Computed values

In the lab, MnSO4 (Cmcm) shows an ordered moment of 4.8 μB (for Mn, 4.2 K, neutron powder diffraction). HSE06 predicts that MnSO4 in Pmn21 has a largest sphere-integrated Mn moment magnitude of 4.28 μB.
HSE06 predicts that YZrS3 in Pnma has a largest sphere-integrated Zr moment magnitude of 0.35 μB.
HSE06 gives Ti2VO4 in Fdd2 a largest sphere-integrated V moment magnitude of 2.02 μB and a largest sphere-integrated Ti moment magnitude of 0.60 μB.
HSE06 predicts that C12H16Cl2CuN4O2 in P-1 has a largest sphere-integrated Cu moment magnitude of 0.68 μB.
HSE06 predicts that CsSrCrCl6 in P312 has a largest sphere-integrated Cr moment magnitude of 2.78 μB.
HSE06 gives YbBrCl2 in C2/m a largest sphere-integrated Yb moment magnitude of 0.98 μB.
HSE06 gives CoAu2F8 in P2_1/c a largest sphere-integrated Co moment magnitude of 2.64 μB.
HSE06 predicts that LaAg2TeO6 in P2_1/c has a largest sphere-integrated Ag moment magnitude of 0.22 μB and a largest sphere-integrated O moment magnitude of 0.18 μB.
HSE06 predicts that Rb3Mn2PdCl9 in P-3m1 has a largest sphere-integrated Mn moment magnitude of 4.38 μB and a largest sphere-integrated Pd moment magnitude of 1.22 μB.
HSE06 predicts that Ce2I3Cl2 in C2/m has a largest sphere-integrated Ce moment magnitude of 1.25 μB.
HSE06 predicts that SrFe(SeO4)2 in P-1 has a largest sphere-integrated Fe moment magnitude of 3.52 μB.
HSE06 gives Rb2IrBr4F2 in I4/mmm a largest sphere-integrated Ir moment magnitude of 0.52 μB.
HSE06 gives KSn2VF8 in P-1 a largest sphere-integrated V moment magnitude of 1.52 μB.
HSE06 predicts that RbAgMnCl6 in C2 has a largest sphere-integrated Mn moment magnitude of 3.73 μB and a largest sphere-integrated Ag moment magnitude of 0.41 μB.
HSE06 gives Rb3Cd2MnBr9 in P-3m1 a largest sphere-integrated Mn moment magnitude of 4.53 μB.
HSE06 gives BaTa2F11 in Ibam a largest sphere-integrated Ta moment magnitude of 0.20 μB.
HSE06 gives Ba2BiTe in Cmcm a largest sphere-integrated Bi moment magnitude of 0.40 μB.
HSE06 predicts that Ag2NiVSe4 in P-42m has a largest sphere-integrated Ni moment magnitude of 1.08 μB and a largest sphere-integrated V moment magnitude of 0.92 μB.
HSE06 gives Sr2MnTaO6 in P21/c a largest sphere-integrated Mn moment magnitude of 3.31 μB.
HSE06 predicts that Bi2NiTcO6 in P2_1/c has a largest sphere-integrated Tc moment magnitude of 1.72 μB and a largest sphere-integrated Ni moment magnitude of 1.70 μB.